First-principles data

formula  symmetry  system  theory  remark  result  experiment
YTiO3F  C2/m  electrons  r2SCAN+SOC  The electrons are so heavy that they may hop rather than move in bands, which the calculation assumes  Seebeck coefficient at 300 K (doping 1e+18 per cm³) -746 μV/K; Seebeck coefficient at 300 K (doping 1e+19 per cm³) -547 μV/K; Seebeck coefficient at 300 K (doping 1e+20 per cm³) -348 μV/K; Seebeck coefficient at 300 K (doping 1e+21 per cm³) -143 μV/K  -
Zn(IO$_3$)$_2$ (zinc iodate)  P2$_1$  -  DFT (r2SCAN)  -  gap slope with pressure -80.1 meV/GPa; calculated gap slope with log volume 2.25 eV; calculated least direct gap slope with log volume 1.88 eV; hydrostatic bulk modulus 28.1 GPa  bulk modulus 21.6 GPa (powder, high-pressure X-ray diffraction)
ZrPd$_2$NiSi$_4$  Pm  -  DFT-PBEsol  -  volume 14.5 Å³ per atom  -
W$_2$CrFe$_3$  R$\bar{3}$m  -  DFT (r2SCAN)  -  resistivity times mean free path along worst axis 14.7 ×10⁻¹⁶ Ω m²  -
Ba$_2$(CN$_2$)Br$_2$  C2/m  -  r2SCAN+rVV10  -  mean electron mass 0.55 electron masses  -
YCuS$_2$  Pnma  S 2p core level, reference: 2H-TaS2, in space group 194  DFT (r2SCAN)  -  binding energy from the valence band top 161.31 eV; binding energy shift 0.50 eV; initial state part of the shift -0.17 eV; screening part of the shift 0.67 eV  -
rhombohedral UHg$_2$CsI$_6$  R$\bar{3}$, #148  -  r2SCAN+U  -  mean Bader charge (Cs) 0.85 e; mean Bader charge (Hg) -0.01 e; mean Bader charge (U) 2.02 e; mean Bader charge (I) -0.47 e  -
VSi$_2$/Si(110) interface, with In segregation  -  -  DFT (r2SCAN)  -  interface energy 1.68 J/m²  -
Ta6PtGa  Pm-3  -  DFT (r2SCAN)  -  reflectance (450 nm) 59 %; reflectance (550 nm) 64 %; reflectance (633 nm) 63 %; reflectance (650 nm) 64 %  -
BaAg$_2$Al$_6$  P4/mmm  -  DFT (r2SCAN)  -  interband ε2 (0.5 eV) 127; interband ε2 (0.75 eV) 60; interband ε2 (1 eV) 50; interband ε2 (1.25 eV) 25; interband ε2 (1.5 eV) 22; interband ε2 (2 eV) 30  -
Mg$_2$TeSe  P3m1  at 300 K  r2SCAN+rVV10  -  frequency below which heat is carried (50%) 44 cm-1; frequency below which heat is carried (90%) 86 cm-1  -
amorphous Ta0.9Y0.1O2.4 on GaN  -  -  r2SCAN with hybrid band edges  a learned potential made the glass  hole barrier 1.196 eV  -
As$_2$SSe$_2$  R$\bar{3}$m  2D form, 3 layers  r2SCAN+D3(BJ)  -  cleavage energy 0.35 J/m²  -
RbAgSe4  P212121  (011) surface  r2SCAN+rVV10  -  surface energy 0.27 J/m²  -
junction between SrSnO$_3$ and PbTiO$_3$, pseudomorphic on SrSnO$_3$(001)  -  -  a dielectric-dependent hybrid+SOC  -  hole barrier from the first layer into the second -1.813 eV; calculated first layer's gap 4.281 eV; calculated second layer's gap 2.291 eV  -
Li2C6H4O8S2·2H2O  P-1  -  r2SCAN+rVV10  -  layer thickness between outermost nuclei 6.29 Å; layer spacing in the crystal 6.90 Å; shortest contact between layers 1.73 Å  -
rock-salt barium monoxide  Fm$\bar{3}$m  -  a thermal average over PBEsol's bands (fitted to HSE06's, with spin-orbit coupling)  -  holes' conductivity mass on HSE06's bands 1.036 mₑ  -
VCoRuAl  F$\bar{4}$3m  -  DFT (r2SCAN)  -  net moment 0.00 μB per atom  -
HgCdAsBr  Pmma  -  r2SCAN+rVV10 shifted to the HSE06 gap  -  calculated onset above band gap 0.33 eV; onset of direct absorption at 10 per μm 2.85 eV; direct absorption at 589 nm 0.020 per μm; efficiency of an ideal solar cell 0.5 μm thick by direct absorption 13.3 %  -
amorphous Hf50Si45Ta5 oxide  -  -  r2SCAN+rVV10  a learned potential made the glass; this method failed its lab check; its conductivities tend to be low  Allen-Feldman thermal conductivity at 300 K 0.609 W/(m K); thermal diffusivity at 300 K 0.290 mm²/s  -
stannite-type Cu$_2$HgSiTe$_4$  -  -  DFT (r2SCAN)  -  volume 28.0 Å³ per atom  -
Nd2Zn5Sn  Cmcm  -  DFT (r2SCAN)  -  energy of formation -0.52 eV per atom  -
Zr$_2$Co$_2$Cu  C2/c  -  EAM (force field)  doubtful: it relaxed to a cell whose proportions differ from the given one's by over 8%  shear modulus (Hill average) 42.41 GPa; Young's modulus (Hill average) 115.3 GPa; Poisson's ratio (Hill average) 0.360; longitudinal speed of sound in a polycrystal 4.896 km/s; transverse speed of sound in a polycrystal 2.292 km/s; elastic Debye temperature 311.7 K  -
TlCaYCl$_6$  P$\bar{3}$1c  -  r2SCAN+rVV10  -  mean electron mass 1.80 electron masses  -
V$_2$O$_5$ (vanadium(V) oxide)  P2$_1$/c  -  hybrid DFT (HSE06)  -  calculated layer band gap 4.00 eV  -
Mg$_4$IrPtSn$_2$  P$\bar{6}$m2  -  DFT (r2SCAN)  -  permittivity at 633 nm (ε1) 0.89; permittivity at 633 nm (ε2) 18  -
Ba$_4$Ag$_4$Si$_2$Te$_9$  Pbam  (100) surface plane  DFT (r2SCAN)  -  surface ionization energy 4.14 eV  -
Co$_2$CrV$_3$(PO$_4$)$_6$  P1  -  r2SCAN+U  -  net moment 0.36 μB per atom  -
AgCd2InS4  I-42m  -  hybrid DFT (HSE06)  without LO-TO splitting  top optical phonon 318 cm⁻¹  -
rock-salt gallium(II) telluride  -  +6.75% shear strain between [001] and [110]  DFT (r2SCAN)  -  lowest optical phonon at the zone centre (negative if imaginary) 54.44 cm⁻¹  -
Co$_7$IrGe$_8$  R3  -  SevenNet-0 (machine-learned potential)  -  shear modulus (Hill average) 31.69 GPa; Young's modulus (Hill average) 88.40 GPa; highest zone-centre vibration of the computed cell 281.1 cm⁻¹; energy of mixing from CoGe and IrGe in the P213 structure -0.059 meV/atom; Poisson's ratio (Hill average) 0.395; longitudinal speed of sound in a polycrystal 4.374 km/s  -
PtIn$_4$  P4/mmm  -  DFT (r2SCAN)  -  nearest neighbours (Pt–In) 2.76 Å  -